When Cu₃SbSe₄ (P4̄3m) is calculated with DFT (r2SCAN), the highest phonon frequency is 212 cm-1, the mean phonon frequency is 134 cm-1, the Debye temperature of the mean phonon frequency is 257 K, the widest phonon gap is 0 cm-1, the zero point energy is 25.0 meV/atom and the isochoric specific heat at 298 K is 0.305 J/(g K). Experiment gives Cu3SbSe4 (I-42m) a Debye temperature of 238 K (polycrystal, 96.6% dense, from elastic constants, from sound velocities measured at room temperature).

We ran r2SCAN+rVV10 on Pbam PbZrO3(011) on P42/mnm SnO2(101) and found that its work of separation is 1.35 J/m², its shortest distance across is 1.98 Å and its interface dipole is -0.268 eV.

We ran DFT (r2SCAN) on the tantalum nickel silicide Ta₂NiSi₂ (C2/m) and found that its colour CIELAB (L*) is 76, its colour CIELAB (a*) is 0.00, its colour CIELAB (b*) is 1 and its colour CIELAB (C*) is 1.

We ran DFT (r2SCAN) on Hf₆BP₂ (P6̄2m) and found that its states at the Fermi level is 0.22 per eV per atom.

We ran DFT (r2SCAN) on the Ti_Ni defect in nickel silicide Ni₃Si (Pm3̄m) (on 1 of 24 sublattice sites) and found that its lattice constant a is 3.488 Å, its mean distance from the doped site to its 12 nearest neighbours is 2.514 Å and its change in volume per atom is 2.051 %.

When PtTiSe4 (P2/m) is calculated with r2SCAN+rVV10 shifted to the HSE06 gap, the calculated onset above band gap is 0.31 eV, the onset of direct absorption at 10 per μm is 0.92 eV, the direct absorption at 589 nm is 22 per μm and the efficiency of an ideal solar cell 0.5 μm thick by direct absorption is 10.7 %.

We ran r2SCAN shifted to the HSE06 gap on the cadmium protactinium plutonium oxide Cd₂PaPuO₈ (Cmmm) and found that its refractive index at long wavelengths is 2.25, its electronic permittivity is 5.08, its refractive index at 589 nm is 2.40, its birefringence at long wavelengths is 0.290, its birefringence at 589 nm is 0.356 and its onset of direct absorption at 1 per μm is 2.76 eV.

We ran r2SCAN shifted to the HSE06 gap on TlY(AsO4)2 (I-4m2) and found that its refractive index at long wavelengths is 1.92, its electronic permittivity is 3.69, its refractive index at 589 nm is 1.97, its birefringence at long wavelengths is 0.082, its birefringence at 589 nm is 0.079 and its Abbe number is 26.

We ran DFT (r2SCAN) on 12H-Na₂Ba₆Ru₂V₂O₁₇ and found that its Curie Weiss temperature is -277 K.

When the (100) face of Ba-Ga compound BaGa (I4/mmm) (film 7.3 angstroms in thickness) is calculated with DFT (r2SCAN), the work function is 2.84 eV.

When the calcium iridium oxide Ca₄IrO₆ (R3̄c) is calculated with DFT (r2SCAN), the formation energy is -2.60 eV/atom.

We ran r2SCAN+rVV10 on β-PbO (Pbcm) (at 4 GPa) (remark: doubtful) and found that its hole mass (harmonic mean over directions) is 1.705 m_e.

We ran PET-OMAD-S+D3(BJ) (machine-learned potential) on the aluminum sulfide AlS (P6₃/mmc) (external pressure of 6 GPa) (remark: without LO-TO splitting) and found that its highest zone-center phonon is 545 cm-1.

We ran HISS on the Pt-Ni-Ag-Al compound PtNiAg₂Al₆ (Amm2) and found that its density of states within about 0.2 eV of the Fermi level is 0.174 states/eV per atom.

We ran r2SCAN+rVV10 shifted to the HSE06 gap on C20H10F10 (P-1) and found that its refractive index at long wavelengths is 1.93, its electronic permittivity is 3.73, its refractive index at 589 nm is 2.43, its birefringence at long wavelengths is 0.943, its birefringence at 589 nm is 1.982 and its onset of direct absorption at 1 per μm is 2.38 eV.

When the Hf-Ru-Al compound HfRuAl (Cmcm) is calculated with DFT (r2SCAN), the nearest neighbours (Ru–Al) is 2.58 Å and the nearest neighbours (Hf–Ru) is 2.73 Å.

When Nb₁₇.₆Zr₅.₅Te₇.₃O₆₉.₆ glass is calculated with r2SCAN+rVV10 (remark: a learned potential made the glass), the electronic dielectric constant is 4.59 and the static dielectric constant is 26.8.

We ran hybrid DFT (HSE06) on the nickel zinc germanide Ni₂ZnGe (P4/mmm) and found that its lowest optical phonon at the zone centre (negative if imaginary) is 89.06 cm⁻¹.

We ran r2SCAN+rVV10 with HSE06 band edges on orthorhombic Sr₂Si(001)/hexagonal K₃P(0001) and found that its valence offset (film less substrate) is 0.69 eV and its conduction offset (film less substrate) is 0.61 eV.

When KAgSO4 (P31c) is calculated with DFT (r2SCAN), the electron effective mass is 0.61 m_e.

We ran hybrid DFT (HSE06) on Cu₇O₄(AsO₄)F₄ (Fdd2) and found that its calculated least direct gap is 1.64 eV.

We ran HSE06 with spin–orbit coupling on hole transport in barium yttrium copper sulfide Ba₂YCu₅S₆ (C2/m) and found that its Seebeck coefficient at 300 K (doping 1e+18 per cm³) is 498 μV/K, its Seebeck coefficient at 300 K (doping 1e+19 per cm³) is 303 μV/K, its Seebeck coefficient at 300 K (doping 1e+20 per cm³) is 137 μV/K and its Seebeck coefficient at 300 K (doping 1e+21 per cm³) is 51 μV/K.

We ran r2SCAN+rVV10 on the (001) face of strontium lanthanum oxide SrLaO (C2/m) (outermost layer LaO, subsurface Sr, Sr, LaO and LaO) and found that its outer atoms move out from slab middle (O) is -0.01 Å and its outer atoms move out from slab middle (La) is -0.07 Å.

We ran r2SCAN+rVV10 on Pm-3m BaMoO3(100) on F-43m GaSb(100) (remark: this method failed a lab check: work of separation) and found that its work of separation is 1.05 J/m².